DFT results

## Cu₄CsSe₃ [No. 123]
r2SCAN meta-GGA results
density ρ: 6.14 g/cc
energy relative to competing phases: 20 meV atom⁻¹
cohesive energy: 3.44 eV/atom
DOS at EF: 0.45 per eV per atom

## TlGeI₃ [No. 161]
r2SCAN meta-GGA results
density ρ: 5.09 g/cc
energy relative to competing phases: 26 meV atom⁻¹
cohesive energy: 2.41 eV/atom

## Sn₄Te₃Se [No. 221]
GGA-PBEsol results
density ρ: 6.518 g/cc
mean nearest-neighbour (NN) spacing: 3.101 Å
a: 6.203 Å
average bond length from Te to its 6 closest atoms: 3.101 Å
average bond length from Se to its 6 closest atoms: 3.101 Å

## RbTeO2F [P21/m]
r²SCAN with independent particles and HSE06's gap results
electronic contribution to the relative permittivity at the independent-particle level: 2.88
Abbe value: 27.0
variation of the optical absorption onset with polarisation: 0.66 eV
α at λ = 589 nm: 0.00 per μm

## hcp ruthenium, under 1.5 GPa pressure
GGA-PBEsol results
remark: without LO-TO splitting
highest phonon wavenumber at q = 0 (without LO–TO splitting): 269 cm⁻¹

## CrTiP [No. 189]
r2SCAN meta-GGA results
remark: doubtful: it includes the strain energy of another functional's geometry
enthalpy of formation: -0.93 eV/atom

## Ti₂RuHfN₄ [No. 99]
r2SCAN meta-GGA results
DOS within ~0.2 eV of EF: 0.500 states/eV per atom

## SnHf₁₄ [No. 148]
a learned potential, quasi-harmonic to first order, on a structure that the potential relaxed and DFT didn't results
mean linear thermal expansivity at room temperature calculated with a machine-learned force field (MLFF): 6.6 ppm/°C
average linear CTE (300–1000 K, MLIP): 6.7 ppm/°C
Grüneisen parameter γ at room temperature (MLIP): 1.16
thermal pressure coefficient at room temperature from a machine-learning potential: 2.11 MPa/K
axial thermal expansivity along a at room temperature using a machine-learned force field: 6.8 ppm/°C
αb (300 K, MLIP): 6.8 ppm/°C

## strontium metatantalate [No. 41]
GGA-PBE results
density ρ: 7.26 g/cc
energy relative to competing phases: 36 meV atom⁻¹
cohesive energy: 7.06 eV/atom

## zinc blende cadmium telluride [No. 216]
GGA-PBEsol results
density ρ: 5.799 g/cc
mean nearest-neighbour (NN) spacing: 2.816 Å
a: 6.502 Å
⟨d⟩ from the Cd site to its 4 NNs: 2.816 Å
observed: density 5.8569 g/cm³ (sphalerite, 298 K, X-ray density), a = 6.482 Å (zinc blende)

## layered lithium chromium oxide [No. 166]
r²SCAN+U results
enthalpy of formation: -2.41 eV/atom

## LiSi₂N₃ [No. 36]
G₀W₀@r²SCAN, before the exciton results
one-shot GW bandgap before subtracting the exciton binding energy: 7.43 eV

## W₂VTa [No. 123]
GGA-PBEsol results
resistivity ρ at 300 K: 6.4 micro-ohm cm

## ScCu2Al [Fm-3m]
DFT-LDA results
DOS within ~0.2 eV of EF: 0.380 states/eV per atom
average vF: 5.675 10⁵ m/s

## zinc blende gallium phosphide
GGA-PBEsol results
V/N: 20.1 Å^3/atom
observed: volume 20.24 Å³/atom (diffraction)

## Tl₃CsTe₂ [No. 156]
r²SCAN+rVV10 results
calculated direct band gap: 1.23 eV